At the DFT-PBEsol level, CoBr2 (space group P-3m1, trigonal) shows a spin moment of Co of 2.33 μB. When it is measured, the ordered moment is 2.8 μB (hexagonal, for Co, neutron diffraction).
At the r2SCAN+D4 level, Heusler Co2TiSi shows a spin moment of Co of 1.16 μB and a spin moment of Ti of 0.12 μB.
According to r2SCAN+rVV10, Heusler Co2TiSn (space group Fm-3m) has a spin moment of Co of 1.24 μB and a spin moment of Ti of 0.22 μB. When Co2TiSn (Fm-3m) is measured, the ordered moment is 1.03 μB (for Co, Moment per Co).